Computed values

monoclinic INaO₆Sr₂ in P2₁/c, #14 by r²SCAN (remark: without LO-TO splitting) -> highest Γ-point phonon frequency 720 1/cm [experiment: highest zone-centre phonon 725 cm⁻¹ (powder, Raman spectroscopy)]
In₄Se₃ (010) covered by ErSb (100) by r2SCAN+rVV10 (remark: this method failed a lab check: work of separation) -> ideal work of separation 0.34 J/m2
CuAg3Au2 in P-1 by r²SCAN -> g(EF) 0.26 per eV per atom
tetragonal Ru₆TiW in P4/mmm, #123 by LDA -> D(E) averaged from about 0.2 eV below to about 0.2 eV above EF 1.168 states/eV per atom
tetragonal C₂CuK in P4₂/mmc, #131 by r²SCAN -> density-of-states mass of conduction electrons 0.42 m0, conduction band effective density of states Nc at 300 K 6.7e+18 per cm³, energy distance from the lowest conduction band to the next 0.03 eV, hole eff. mass 1.5 m0, hole density-of-states effective mass 8.7 m0, effective DOS Nv (T = 300 K) 6.4e+20 per cm³
monoclinic manganese tetraphosphide in Cc, #9, (110)-oriented surface, top layer P, then P, P, P and MnP₂ by r²SCAN -> workfunction 5.2 eV
cubic Ga₄Ir₄Sr₃ in I-43m, #217 by r²SCAN -> bulk modulus B0 109 GPa
tetragonal BaGePdSi₂ in I4mm, #107 by r²SCAN -> average volume per atom 21 Å³ per atom
trigonal GaO₃Si in P-31m, #162 by r²SCAN -> net spin moment 0.0 Bohr magnetons per atom
PdAu2Sn2 in C2/c by r²SCAN -> formation energy per atom -0.2 eV atom⁻¹
trigonal strontium aluminosilicate in P-3c1, #165 by r²SCAN -> mean Sr on-site force constant 89 N/m, mean Al on-site force constant 477 N/m, mean Si on-site force constant 776 N/m, mean O on-site force constant 345 N/m
monoclinic BaFeMo₂O₈ in C2/m, #12 by HSE06 -> calculated Eg^dir 2.39 eV